DFT results

r²SCAN+U gives monoclinic Ag<sub>3</sub>PuBr<sub>2</sub>F<sub>6</sub> (space group No. 12) a magnetisation of 0.15 T.
r²SCAN+U gives triclinic MnTaO<sub>4</sub> (space group No. 2) an electron mass (at 7° from [10−1]) of 1.2 m_e and an electron mass (at 22° from [1−11]) of 2.8 m_e.
r2SCAN meta-GGA gives Y2MgCu2 (space group P4/mbm) a volume of 21.6 Å³/atom. Experimentally, Y2MgCu2 (P4/mbm) has a volume of 21.76 Å³/atom (diffraction).
r2SCAN meta-GGA gives the (100) surface of Ag2W2O7 (space group P-1) (ending in O over O and O) a surface energy of 0.48 J/m2.
r2SCAN meta-GGA gives GaAl5N6 (space group P31m) a lowest optical phonon at the zone centre (negative if imaginary) of 212.7 cm⁻¹, a mean lattice thermal conductivity at 300 K of 128.9 W/(m K), a lattice thermal conductivity across the c axis at 300 K of 126.3 W/(m K), a lattice thermal conductivity along the c axis at 300 K of 133.9 W/(m K) and a mean lattice thermal conductivity at 300 K with a single isotope of each element of 132.9 W/(m K).
r²SCAN+rVV10 gives tetragonal Ba<sub>2</sub>Eu<sub>2</sub>Sb<sub>2</sub>O (space group No. 139) a magnetisation of 0.74 T and a spin polarisation at Fermi level of 69 %.
r²SCAN+U predicts that orthorhombic Ag<sub>2</sub>PuF<sub>6</sub> (space group No. 71) has a field gradient Vzz (Ag) of -0.85 ×10²¹ V/m² and a field gradient's asymmetry (Ag) of 0.36.
r2SCAN meta-GGA predicts that hexagonal CaNi<sub>2</sub>In<sub>9</sub> (space group No. 191) has a permittivity at 633 nm (ε1) of -18 and a permittivity at 633 nm (ε2) of 25.
r²SCAN+rVV10 predicts that Hf<sub>0.6</sub>Ti<sub>0.4</sub>O<sub>2</sub> glass (remark: a learned potential made the glass; this method failed its lab check; its conductivities tend to be low) has a Allen-Feldman thermal conductivity at 300 K of 0.886 W/(m K) and a thermal diffusivity at 300 K of 0.343 mm²/s.
r²SCAN+rVV10 gives TiAl (101) on top of Ga-terminated Ti<sub>2</sub>GaC (0001) a work of separation of 3.29 J/m², a work of adhesion (at most twice the metal's surface energy) of 3.29 J/m², a contact angle of 52.8 degrees and a spacing of 2.26 Å.
r²SCAN+rVV10 predicts that Al<sub>0.54</sub>Na<sub>0.25</sub>P<sub>0.11</sub>Si<sub>0.1</sub>O<sub>1.41</sub> glass (remark: a learned potential made the glass) has a density of 2.674 g/cm³, a Young's modulus of 79.623 GPa, a mean coordination of the cations of 4.581, a mean bond length of 1.952 Å and a formation energy of -2.927 eV/atom.
r2SCAN meta-GGA gives Tc(SeO3)2 (space group P21/c) a nearest neighbours (Se–O) of 1.71 Å and a nearest neighbours (Tc–O) of 2.00 Å.
r2SCAN meta-GGA predicts that NaLa2TaO6 (space group P21/c) has a formation energy of -3.35 eV/atom.
r²SCAN+rVV10 predicts that monoclinic TlPHSe<sub>3</sub> (space group No. 12) has a formation energy of -0.20 eV/atom.
r²SCAN+rVV10 predicts that tetragonal Sr<sub>4</sub>Bi<sub>2</sub>S (space group No. 139) has a volume of 37.4 Å³/atom.
r2SCAN meta-GGA gives orthorhombic MgPd<sub>2</sub>P (space group No. 62) a states at the Fermi level per eV per atom of its element (Pd 4d) of 0.21 and a states at the Fermi level per eV per atom of its element (P 3p) of 0.35.
r2SCAN meta-GGA gives CaAgBiF6 (space group P42nm) an electrons per atom (filled shells, F 2p) of 5.7 and a band centre from the valence band top (filled shells, F 2p) of -3.94 eV.
r2SCAN meta-GGA gives trigonal Ca<sub>2</sub>IrZn<sub>6</sub> (space group No. 164) a volume of 17.7 Å³/atom.
r2SCAN meta-GGA gives hexagonal Tm<sub>5</sub>Ge<sub>3</sub>C (space group No. 193) a states at the Fermi level per eV per atom of its element (Tm 5d) of 0.64, a states at the Fermi level per eV per atom of its element (Ge 4s) of 0.008, a states at the Fermi level per eV per atom of its element (Ge 4p) of 0.62 and a states at the Fermi level per eV per atom of its element (C 2p) of 0.72.
r²SCAN+rVV10 with HSE06 band edges predicts that tetragonal PbTiO<sub>3</sub> (100) covered by cubic BN (100) has a valence offset (film less substrate) of 0.424 eV and a conduction offset (film less substrate) of 3.36 eV.
r2SCAN meta-GGA gives cubic ScRuRhIn (space group No. 216) a plasma frequency of 4.87 eV, a rms Fermi velocity of 4.89 ×10⁵ m/s and a resistivity times mean free path of 10.5 ×10⁻¹⁶ Ω m².
r2SCAN meta-GGA predicts that Ca4SiAs (space group P4/mmm) has an elastic constant (C11) of 76.5 GPa, an elastic constant (C12) of 35.0 GPa, an elastic constant (C13) of 15.1 GPa, an elastic constant (C33) of 93.3 GPa, an elastic constant (C44) of 20.2 GPa and an elastic constant (C66) of 40.8 GPa.
r²SCAN+rVV10 predicts that monoclinic AlSeBr<sub>7</sub> (space group No. 7) has a volume of 33.5 Å³/atom. In experiments on it, the volume is 34.65 Å³/atom (diffraction).
r2SCAN meta-GGA gives orthorhombic FePt<sub>2</sub>Co (space group No. 47) a formation energy of -0.27 eV/atom.
r2SCAN meta-GGA predicts that a random substitutional alloy of BaAl<sub>2</sub>Ge<sub>0.5</sub>Si<sub>1.5</sub> (space group No. 139) has a volume of 23.3 Å³/atom.
r2SCAN meta-GGA gives monoclinic Mg<sub>2</sub>Rh<sub>3</sub>Ir<sub>3</sub>B<sub>4</sub> (space group No. 6) a mean Bader charge (Mg) of 1.64 e, a mean Bader charge (Rh) of -0.50 e, a mean Bader charge (Ir) of -0.68 e and a mean Bader charge (B) of 0.07 e.
r²SCAN+rVV10 predicts that triclinic C<sub>12</sub>H<sub>10</sub>Br<sub>4</sub> (space group No. 2) has a mean Bader charge (C) of -0.01 e, a mean Bader charge (H) of 0.06 e and a mean Bader charge (Br) of -0.13 e.
r²SCAN+SOC predicts that monoclinic Zr<sub>4</sub>Ga<sub>3</sub>Si<sub>5</sub> (space group No. 8) has a density of states within about 0.4 eV of the Fermi level of 0.339 states/eV per atom.
r2SCAN meta-GGA predicts that Mo2Ga2C (space group P63/mmc) (at 300 K) (remark: metallic, and in good metals electrons carry most of the heat; the lattice part leaves out scattering by electrons, so may be too high) has an electronic thermal conductivity by Wiedemann Franz at 300 K of 27 W/(m K), a lattice thermal conductivity (a) of 9.3 W/(m K), a lattice thermal conductivity (b) of 9.3 W/(m K) and a lattice thermal conductivity (c) of 6.7 W/(m K).
r2SCAN meta-GGA gives monoclinic RhZn<sub>4</sub>Ga (space group No. 15) a resistivity times mean free path along worst axis of 24.9 ×10⁻¹⁶ Ω m².
r2SCAN meta-GGA gives the (10-10) facet of trigonal LaScRh<sub>2</sub>Ga<sub>2</sub> (space group No. 164) (outermost layer RhGa, subsurface RhGa) a work function of 4.39 eV.
r²SCAN + spin-orbit coupling gives Cu2GeTe3 (space group Imm2) (remark: The undoped crystal's own electrons and holes change the coefficient by 10 μV/K or more up to 10²¹ per cm³ at 300 K, up to 10²¹ at 600 K and up to 10²¹ at 900 K, and the second set's often at heavier doping and lower temperature too. Those values, of which some even have their sign reversed, hang on the overlap, and on giving electrons and holes the same relaxation time. r2SCAN can close a real gap) a undoped conductivity over relaxation time (300 K) of 39 ×10¹⁸ per Ω m s, a undoped conductivity over relaxation time (600 K) of 42 ×10¹⁸ per Ω m s and a undoped conductivity over relaxation time (900 K) of 46 ×10¹⁸ per Ω m s.